Computed values

alpha-Sc by PET-OMAD-S (machine-learned potential) -> atomic volume 23.6 Å³ per atom; vs experiment: volume 25.00 Å³/atom (diffraction)
B1 ScSe by PET-OMAD-S (machine-learned potential) -> bulk modulus 96 GPa
Y₂Mg₄Ga₂Si (space group Pmc2₁) by r²SCAN -> atomic volume 21.4 Å³ per atom
L11 NiCu (space group R-3m) by PET-OMAD-S (machine-learned potential) (remark: without LO-TO splitting) -> highest Γ-point phonon frequency 291 cm^-1
Ca₂Zn₂I (space group P6₃/mmc) by r²SCAN+rVV10 -> max. eigenvalue of the ωp tensor 4.40 eV, ħω_p,max − ħω_p,min 3.68 eV
La₁₃Ni₂Zn₄ (space group Immm) by r²SCAN -> density 6.20 g/cm^3, formation energy ΔEcp relative to the most competing phases 84 meV/atom, cohesive energy 3.63 eV atom⁻¹, electronic density of states at the Fermi level N(EF) 1.15 per eV per atom
TaWMoRh (space group F-43m) by GGA-PBEsol -> mean density of states in a window of roughly ±0.2 eV centred on EF 1.212 states/eV per atom, Fermi velocity averaged over the Fermi surface 3.155 10⁵ m/s, polycrystalline shear modulus in the Voigt-Reuss-Hill approximation 82.77 GPa, VRH-averaged elastic modulus E 225.6 GPa, elastic constant C11 341.1 GPa, elastic constant C12 241.1 GPa
PdPt (space group P4/mmm), 3/3 SL by GGA-PBEsol -> density 16.96 g/cm^3, mean nearest-neighbour distance 2.745 Å, cell parameter a 2.759 Å, c 11.63 Å, average distance from Pd to its 12 nearest neighbors 2.748 Å, average distance from Pt to its 12 nearest neighbors 2.759 Å
KCdP (space group P63/mmc) by r²SCAN -> ΔHf -0.48 eV atom⁻¹
zinc-blende BN, under uniaxial strain of -2% in the [110] direction by PBEsol on HSE06 bands + spin-orbit coupling -> μn (directional avg., T = 300 K) 1308 cm2/V·s, μe along the stress axis at 300 K 1217 cm2/V·s, electron mobility μe at 300 K averaged over directions normal to the stress axis 1353 cm2/V·s; vs experiment: unstrained BN (cubic, F-43m): electron mobility 200 cm²/(V s) (300 K)
LiZnSi₂P (space group R3m) by r²SCAN -> density 3.04 g/cm^3, formation energy ΔEcp relative to the most competing phases 181 meV/atom, cohesive energy 3.37 eV atom⁻¹
spinel ZnCr2S4 (space group Fd-3m), double counting: following, kelvin: 600 by PBEsol+DMFT at 600 K, paramagnetic -> PM-phase electronic gap within DMFT 1.6 eV, largest long-time local moment (z component, paramagnetic DMFT) 3.1 Bohr magnetons, maximum root-mean-square z component of the instantaneous local moment in DMFT 3.31 Bohr magnetons
ordered Sn₀.₅Ge₀.₅ (space group P6₃mc) by GGA-PBEsol -> mean density of states in a window of roughly ±0.2 eV centred on EF 0.043 states/eV per atom
Ru: the Ru(0001) surface with 1 B and 2 C added, structure f871f3 by PBEsol -> energy relative to the initial configuration -0.97 eV
L12 HfAl₃ by r²SCAN -> room-temperature resistivity 8.2 μΩ cm; vs experiment: HfAl3 (I4/mmm): resistivity 16.8 μΩ cm (293 K)
Nb₂MoPt (space group Ama2) by r²SCAN -> density 11.86 g/cm^3, cohesive energy 6.40 eV atom⁻¹, electronic density of states at the Fermi level N(EF) 1.00 per eV per atom
MnP-type NiGe by DFT-LDA (remark: doubtful: it includes the strain energy of another functional's geometry) -> ΔHf -0.30 eV atom⁻¹
CmB₃C₃ (space group Pm-3n) by r²SCAN -> atomic volume 8.2 Å³ per atom
Ba₃Ag₂ (space group Cmmm) by r²SCAN -> ΔHf -0.20 eV atom⁻¹
SmPt₂Si₂ (space group P4/nmm), (103) face by r²SCAN -> work function Φ 4.17 eV
Rh₂Ge (space group Pnma), (001) face by r²SCAN -> work function Φ 4.64 eV
KNaPd₂S₄ (space group C2/m) by r²SCAN+rVV10 -> density 4.04 g/cm^3, cohesive energy 3.67 eV atom⁻¹
ZrFe₂Si₂ (space group Pbcm) by r²SCAN -> net magnetization 0.00 μB per atom
BaLaAlO₄ (space group I4mm) by r²SCAN -> net magnetization 0.00 μB per atom
Ca₂FeO₃Cl (space group P4/nmm) by r²SCAN+U+rVV10 -> calculated electronic band gap 2.81 eV; vs experiment: optical gap 2.19 eV (from a direct-gap Tauc fit, at an unstated temperature, by optical absorption)
bcc Rb, ε_biax = +1.6% in the (111) plane by GGA-PBEsol -> mean density of states in a window of roughly ±0.2 eV centred on EF 0.892 states/eV per atom, Fermi velocity averaged over the Fermi surface 7.347 10⁵ m/s, Drude ħω_p (rms average over x, y and z) 3.773 eV, Drude plasma frequency for light polarized in the basal plane 3.774 eV, bare c-axis plasma frequency ωp,c 3.771 eV, direction-averaged ρλ 25.24 10⁻¹⁶ Ω m²; vs experiment: unstrained Rb (Im-3m): plasma energy 3.65 eV (from optical plasma edge, core polarisation neglected)
KI (space group Fm-3m) by GGA-PBE -> atomic volume 46.3 Å³ per atom; vs experiment: volume 43.78 Å³/atom (diffraction)
RuIrAgCu (space group P3m1) by optB88-vdW -> ΔHf 0.17 eV atom⁻¹
TiNb₂ (space group Cmcm) by r²SCAN -> net magnetization 0.23 μB per atom
zinc-blende ZnSe, ε_biax = +1% in the (111) plane by GGA-PBE -> frequency of the lowest Γ-point optical mode (negative values denote imaginary frequencies) 188.3 cm^-1
SrTa₂Cl₁₂ (space group Pa-3) by r²SCAN+rVV10 -> atomic volume 27.3 Å³ per atom
WMo3S8 (space group Pmm2), -3% biaxial strain in the (010) plane by MACE-MPA-0+D3(BJ) (machine-learned potential) -> strain energy Es 40.02 meV/atom, direction-averaged in-plane stress σip (positive for tension) -12.82 GPa